Reported measurements

- Pu (ε, Im-3m, 2 atoms per cell, 803 K): conventional cell volume (measured) 48.23 Å³
- GeAs (tetragonal high-pressure phase (distorted NaCl), quenched, I4mm, Z = 2, X-ray precession photographs): conventional cell volume (measured) 80.49 Å³
- Mg12Nd (β, body-centred tetragonal, I4/mmm, 26 atoms per cell, equilibrium precipitate in Mg-Nd alloy): conventional cell volume (measured) 629.1 Å³
- KAl11O17 (β-alumina, P63/mmc, Z = 2): conventional cell volume (measured) 612.2 Å³
- NaSrAlF6 (Pna21, 72 atoms per cell, diffraction): conventional cell volume (measured) 915.9 Å³
- USi2Ni2 (I4/mmm, 10 atoms per cell, diffraction): conventional cell volume (measured) 150.1 Å³
- Co3O4 (normal spinel, Fd-3m, 56 atoms per cell, powder XRD): conventional cell volume (measured) 528.1 Å³
- Nd3BWO9 (hexagonal, P63, Z = 2, 300 K, powder XRD): conventional cell volume (measured) 359.9 Å³
- Bi3SbO7 (P-1, Z = 2, diffraction): conventional cell volume (measured) 327.3 Å³
- CaCl2(H2O)6 (antarcticite, P321, 21 atoms per cell, single crystal): conventional cell volume (measured) 213 Å³
- Ba3MgNb2O9 (hexagonal perovskite, P-3m1, Z = 1, ceramic, X-ray diffraction): conventional cell volume (measured) 204.1 Å³
- NiSbSe (P213, 12 atoms per cell, diffraction): conventional cell volume (measured) 225.5 Å³